Computed values

With MS2, we obtain for Rb2SF4Br2 (I4/mmm) (remark: doubtful) a hole effective mass (harmonic mean over directions) of 0.580 m_0.
Calculations on amorphous indium silicon tin oxide (Si/(In+Si+Sn) = 0.3, Sn/(In+Si+Sn) = 0.23) with r²SCAN with HSE06's shift (remark: a learned potential made the glass) yield a calculated optical band gap Eg from the Tauc plot of 3.021 eV and a refractive index at a wavelength of 633 nm of 1.896.
With r²SCAN+rVV10, we obtain for Im-3m Fe(110) on Fm-3m Fe3Al(110) a work of separation of 5.40 J/m², a shortest nearest-neighbour distance across the interface of 2.41 Å and a Φ(Fe) − Φ(Fe₃Al) of 0.144 eV.
Calculations on CaFeSb2O6 (R3) with PBEsol yield a threshold energy for strong absorption (10 per micrometer) of 0.252 eV, a spectral reflectance at 589 nm of 24.02 %, a RI at 589 nm of 2.722, an optical constant k at λ = 589 nm of 0.690, a RI at 193 nm of 1.866 and an optical constant k at λ = 193 nm of 1.310.
With r²SCAN+rVV10, we obtain for ordered Cd₀.₅Zn₀.₅Te₀.₅Se₀.₅ (Cc, no. 9) a 1D u_rms(Cd) at 0 K of 0.047 Å, a 1D u_rms(Zn) at 0 K of 0.050 Å, a 1D u_rms(Te) at 0 K of 0.041 Å and a 1D u_rms(Se) at 0 K of 0.044 Å.
Calculations on HgSe₃ (C2, no. 5) with HSE06 yield a calculated band gap of 1.7 eV.
With r²SCAN+U, we obtain for Fe2O(PO4) (Pnma) a maximum altermagnetic spin splitting of 0.05 eV, a mean altermagnetic spin-splitting energy ⟨ΔE⟩ of 0.005 eV and a stabilization energy of the best altermagnetic state over the best non-altermagnetic state of 14.1 meV per magnetic atom.
Calculations on a magnesium-for-lanthanum substitution in PdZnLa₂O₆ (P2₁/c, no. 14) (in equilibrium with the competing phases the host would decompose into) with r²SCAN with HSE06 band edges yield a formation energy for EF in the middle of the band gap of 2.45 eV.
With r2SCAN, we obtain for BaAlGeH (P3m1) (at 600 K) an intragrain lattice thermal conductivity along a for a grain size of 100 nm of 3.4 W/(m·K), a lattice thermal conductivity κL of an individual 100 nm crystallite along the b axis of 3.4 W/(m·K) and a c-axis lattice thermal conductivity of a single 100 nm grain of 2.2 W/(m·K).
Calculations on Fe3Pt (P2/m) (on the lattice of Fe3Ni) with rev-vdW-DF2 yield a net magnetic moment μ of 1.9 μ_B/atom. Experimentally, unstrained Fe0.75Pt0.25 (Pm-3m) has a saturation moment per atom of 2.15 μB.
Calculations on free carriers (electrons) in CdAg₂SiS₄ (I-42m, no. 121) with r²SCAN + spin-orbit coupling yield a Seebeck coefficient α for a doping density of 1e+18/cm³ at 300 K of -300 uV/K, a Seebeck coefficient α for a doping density of 1e+19/cm³ at 300 K of -126 uV/K and a Seebeck coefficient α for a doping density of 1e+20/cm³ at 300 K of -34 uV/K.
Calculations on a (100)-oriented ZnCaO₂ surface (Pnma, no. 62) (top layer O, then CaZn) with r2SCAN yield an out-of-plane displacement of outer oxygen atoms (positive away from the slab centre) of -0.11 Å.
With r²SCAN+rVV10 shifted to the HSE06 gap, we obtain for SbSiTe3 (R-3) a n(0) of 4.06, a high-frequency dielectric constant ε∞ of 16.5, a RI at 589 nm of 4.64, a long-wavelength birefringence of 0.408, a Δn at 589 nm of 0.196 and a photon energy hν at the 1 per micron onset of direct absorption of 1.19 eV.
With r2SCAN, we obtain for K₃H₃F₂S₂O₈ (C2, no. 5) a shear elastic modulus of 11.3 GPa, a Young's modulus of 29.2 GPa, a Poisson's ratio ν of 0.30, a ρ of 2.39 g/cc, a bulk modulus B of 23.6 GPa and a universal anisotropy factor AU of 0.39.
With r²SCAN+U, we obtain for the (131) surface of Ni3(AsO4)2 (Cmce) a specific surface energy of 1.2 J/m².
Calculations on InRh₄Mg₃ (R-3m, no. 166) with r2SCAN yield a 4d-projected local density of states at the Fermi level per eV per rhodium atom of 0.54, a 5s-projected local density of states at the Fermi level per eV per indium atom of 0.063 and a 5p-projected local density of states at the Fermi level per eV per indium atom of 0.36.
With HSE06, we obtain for BaAmO3 (C2/c) a calculated band gap of 2.5 eV.
Calculations on a chlorine-for-oxygen substitution in Al₂Sr₂O₅ (Ima2, no. 46) (8c position, (x, y, z) = (0.14, 0.05, 0.49), growth chemical potentials minimizing the defect's E_form) with r²SCAN with HSE06 band edges yield a formation energy for EF in the middle of the band gap of 1.95 eV.
With r²SCAN+rVV10, we obtain for NaHf2Te4 (P2/m) a mean net atomic charge of Na from Bader analysis of 0.85 e, a mean net atomic charge of Hf from Bader analysis of 1.76 e and a mean net atomic charge of Te from Bader analysis of -1.09 e.
With PBEsol, we obtain for Ag₅Zn (P4/mmm, no. 123) a bulk elastic modulus of 117 GPa.
Calculations on AgYSr₂S₄ (P2/m, no. 10) with r²SCAN+SOC yield an E_form of -2.0 eV per atom.
Calculations on electrons in MgGeP2 (P-4m2) with HSE06 + spin-orbit coupling yield a peak relaxation-time-normalized power factor at 600 K with S at least 100 μV K⁻¹ in absolute value of 16 ×10¹⁰ W/(m K² s) and a peak relaxation-time-normalized power factor at 900 K with S at least 100 μV K⁻¹ in absolute value of 41 ×10¹⁰ W/(m K² s).
With r²SCAN+U, we obtain for a neutral vacancy on the boron sublattice in Sr₆YCrB₆O₁₈ (R-3, no. 148) (B-rich conditions) an E_form of 8.8 eV.
Calculations on TlCl₃ (thallium(III) chloride) (C2/m, no. 12) with r²SCAN+rVV10 yield a minimum thallium–chlorine bond distance d_min of 2.61 Å.
Calculations on Sr2GeO2Se2 (C2/m) (on the lattice of Sr2GeO2S2) with r2SCAN yield a calculated band gap of 2.1 eV.
Calculations on W₃Nb (P4/mmm, no. 123) with r2SCAN (remark: without LO-TO splitting) yield an ω_max(Γ) of 263 cm-1.
With r2SCAN, we obtain for SrCsSb (P6₃/mmc, no. 194) a Debye temperature derived from elastic moduli of 183.6 K.
Calculations on TaMgBa₂O₆ (Fm-3m, no. 225) with r2SCAN yield a 5p orbital population per Ba atom (occupied states) of 5.9, an occupied Ba 5p band center relative to the Fermi level of -10.18 eV, a 5d orbital population per Ta atom (occupied states) of 2.4, an occupied Ta 5d band center relative to the Fermi level of -3.11 eV, a 2p orbital population per O atom (occupied states) of 5.1 and an occupied O 2p band center relative to the Fermi level of -1.72 eV.
Calculations on a film of CaPt on amorphous HfO₂ with r²SCAN with HSE06 band edges (remark: a learned potential made the glass; doubtful) yield a Schottky barrier Φp of 4.601 eV.
Calculations on Zn₂CuCa (Cmcm, no. 63) with r2SCAN yield an absolute value of the nuclear quadrupole coupling constant of copper of 22.7 MHz, a highest Cu NQR frequency of 11.6 MHz, an electric field gradient Vzz at Zn of 3.97 ×10²¹ V/m², a zinc electric field gradient (EFG) asymmetry parameter of 0.73, an absolute value of the nuclear quadrupole coupling constant of zinc of 11.7 MHz and a highest Zn NQR frequency of 3.24 MHz.
With r2SCAN, we obtain for CmAsO₃ (P2₁/m, no. 11) a conduction-band effective mass along b of 1.1 m_0, an electron effective mass m* along a direction tilted 22° from the reciprocal axis a* of 1.1 m_0 and an effective electron mass at 8° to the [10−1] direction of 2.1 m_0.
With PBEsol, we obtain for RbCoF6 (R-3m) an E_form of -1.9 eV per atom.